Simulation summary

| formula | space group | case | lab value | functional | remark | result |
|---|---|---|---|---|---|---|
| La6Ge2AsSe3 | C2/m | - | - | r²SCAN+rVV10 | - | states at the Fermi level per eV per atom of its element (La 5d) 0.31; states at the Fermi level per eV per atom of its element (La 4f) 0.042; states at the Fermi level per eV per atom of its element (Ge 4s) 0.001; states at the Fermi level per eV per atom of its element (Ge 4p) 0.11; states at the Fermi level per eV per atom of its element (As 4s) 0.001; states at the Fermi level per eV per atom of its element (As 4p) 0.045 |
| AgMnO4 | #14 | Ag(i) defect, in equilibrium with the host's decomposition products | - | r²SCAN with HSE06 band edges | - | formation energy with Fermi level in mid gap 0.26 eV |
| Ag6Al3La2 | #189 | - | - | r²SCAN | - | electrons per atom (filled shells, La 5d) 2.3; band centre from the Fermi level (filled shells, La 5d) -1.98 eV; electrons per atom (filled shells, La 4f) 0.1; band centre from the Fermi level (filled shells, La 4f) -1.76 eV; electrons per atom (filled shells, Ag 4d) 9.8; band centre from the Fermi level (filled shells, Ag 4d) -5.13 eV |
| La5GaTe8 | I-4 | - | - | r²SCAN and r²SCAN+rVV10 | - | static dielectric constant 32.0 |
| amorphous (In2O3)0.532(Ga2O3)0.27(GeO2)0.198 | - | - | - | r²SCAN+rVV10 | a learned potential made the glass; this method failed its lab check; its conductivities tend to be low | Allen-Feldman thermal conductivity (100 K) 0.436 W/(m K); Allen-Feldman thermal conductivity (150 K) 0.570 W/(m K); Allen-Feldman thermal conductivity (200 K) 0.662 W/(m K); Allen-Feldman thermal conductivity (250 K) 0.724 W/(m K); Allen-Feldman thermal conductivity (400 K) 0.821 W/(m K); Allen-Feldman thermal conductivity (500 K) 0.850 W/(m K) |
| Cl4Cs2O2U | #12 | under biaxial strain of +1.5% in the (010) plane | - | r²SCAN | - | calculated band gap 2.60 eV |
| Y3Rh4Ge13 | Pm-3n | (110) surface | - | r²SCAN | - | surface energy 1.02 J/m2 |
| BiPdSb | #11 | - | - | r²SCAN+rVV10 | - | calculated band gap with spin-orbit coupling 0.00 eV |
| Ca4GaSb | P4/mmm | - | - | r²SCAN | - | bulk modulus 32 GPa |
| DyTaN2 | Pnma | neutral N vacancy | - | r²SCAN | 4f moments left out | change of the net moment by a vacancy 0.00 μB |
| Cu2O5Zr | #11 | - | - | r²SCAN | - | density 5.26 g/cm³; energy above competing phases 197 meV/atom; cohesive energy 5.06 eV/atom |
| AgO7P2Sc | #5 | - | - | r²SCAN | - | bulk modulus 133 GPa |
| L12 Co3Ti | - | - | - | DFT-LDA | - | density of states within about 0.2 eV of the Fermi level 1.304 states/eV per atom; mean Fermi velocity 2.468 10⁵ m/s; largest spin moment on one atom 0.000 μB |
| Mg3Ni8Zr | #160 | - | - | r²SCAN | - | electrons per atom (filled shells, Zr 4d) 3.4; band centre from the Fermi level (filled shells, Zr 4d) -2.65 eV; electrons per atom (filled shells, Ni 3d) 8.9; band centre from the Fermi level (filled shells, Ni 3d) -1.96 eV |
| BaMoN3 | C2/m | - | - | r²SCAN shifted to the HSE06 gap | - | calculated onset above band gap 0.04 eV; onset of direct absorption at 10 per μm 1.82 eV; efficiency of an ideal solar cell 0.5 μm thick by direct absorption 31.2 % |
| Al6RhTi | #123 | - | - | GGA-PBEsol | - | bulk modulus 127 GPa |
| C15 HfZn2 | - | - | volume 16.34 Å³/atom (diffraction) | r²SCAN | - | volume 16.1 Å³/atom |
| C33H24N4 | #1 | - | - | r²SCAN+rVV10 | - | electron density of states mass 2.5 m_e; effective density of conduction states at 300 K 1e+20 per cm³; distance to the next conduction band 0.11 eV; hole mass 4.0 m_e; hole density of states mass 4.8 m_e; effective density of valence states at 300 K 2.6e+20 per cm³ |
| NiO8P2SrZn | #2 | T/K = 600 | - | r²SCAN+U | - | median free path (heat carriers) 14 nm; median speed (heat carriers) 3.0 km/s; median lifetime (heat carriers) 4.0 ps |
| AgAuMg3 | #12 | - | - | r²SCAN | - | resistivity times mean free path along worst axis 12.3 ×10⁻¹⁶ Ω m² |
| Bi2NiO6 | #58 | - | - | HSE | - | sizes of the largest moments within atomic spheres (Ni) 1.68 μB |
| Ba2ZnAs2 | Ibam | - | - | HSE06 + spin-orbit coupling | - | undoped conductivity over relaxation time (600 K) 0.00017 ×10¹⁸ per Ω m s; undoped conductivity over relaxation time (900 K) 0.012 ×10¹⁸ per Ω m s |
| Rb2ScTbTe4 | #10 | Zr(Sc) defect | - | r²SCAN+rVV10 with HSE06 band edges | - | unpaired electrons (charge +1) 0.00; unpaired electrons (charge 0) 1; unpaired electrons (charge -1) 2 |
| K2O(111) (Fm-3m)/Ga2Te5(100) (I4/m) stack | - | - | - | r²SCAN+rVV10 | - | work of separation 0.322 J/m²; shortest distance across 3.39 Å; interface dipole -2.83 eV |
| CaIn2O4 | Fd-3m | N on O's site, in the growth that favours it most | - | r²SCAN with HSE06 band edges | - | formation energy with Fermi level at valence band top (charge +2) 1.82 eV; formation energy with Fermi level at valence band top (charge +1) 2.11 eV; formation energy with Fermi level at valence band top (charge 0) 3.13 eV; formation energy with Fermi level at valence band top (charge -1) 5.32 eV |
| hcp Mg | P63/mmc | - | - | PET-OMat, harmonic, on a structure that the potential relaxed and DFT didn't | the same as without the splitting, since it has no polar mode | highest phonon at Γ with LO-TO splitting 246 cm⁻¹ |
| CaCd2P2 | #164 | (0001) facet, top layer Cd, then P, from the bulk band edges | - | r²SCAN | - | surface electron affinity 2.79 eV |
| CoNiGa3 | P2/m | - | - | r²SCAN | - | electrons per atom (filled shells, Co 3d) 8.0; band centre from the Fermi level (filled shells, Co 3d) -1.98 eV; electrons per atom (filled shells, Ni 3d) 8.9; band centre from the Fermi level (filled shells, Ni 3d) -2.50 eV; electrons per atom (filled shells, Ga 4s) 1.1; band centre from the Fermi level (filled shells, Ga 4s) -7.45 eV |
| Ba2MgO6Se | #225 | - | - | r²SCAN | - | gap slope with pressure 46.1 meV/GPa; calculated gap slope with log volume -6.02 eV; calculated least direct gap slope with log volume -6.02 eV; hydrostatic bulk modulus 131 GPa |
| H2O6P2Zr | #164 | - | volume 12.89 Å³/atom (diffraction) | SevenNet-l3i5+D3(BJ) (machine-learned potential) | - | volume 13.0 Å³/atom |
| AgO5PZr | #15 | - | - | r²SCAN + spin-orbit coupling | - | valence spin splitting 0.00 meV; valence spin splitting coefficient α 0.00 eV Å; conduction spin splitting 0.00 meV; conduction spin splitting coefficient α 0.00 eV Å |
| Ba4OCl6 | P63mc | electrons | - | HSE06 + spin-orbit coupling | - | Seebeck coefficient at 900 K (doping 1e+18 per cm³) -598 μV/K; Seebeck coefficient at 900 K (doping 1e+19 per cm³) -403 μV/K; Seebeck coefficient at 900 K (doping 1e+20 per cm³) -228 μV/K; Seebeck coefficient at 900 K (doping 1e+21 per cm³) -120 μV/K |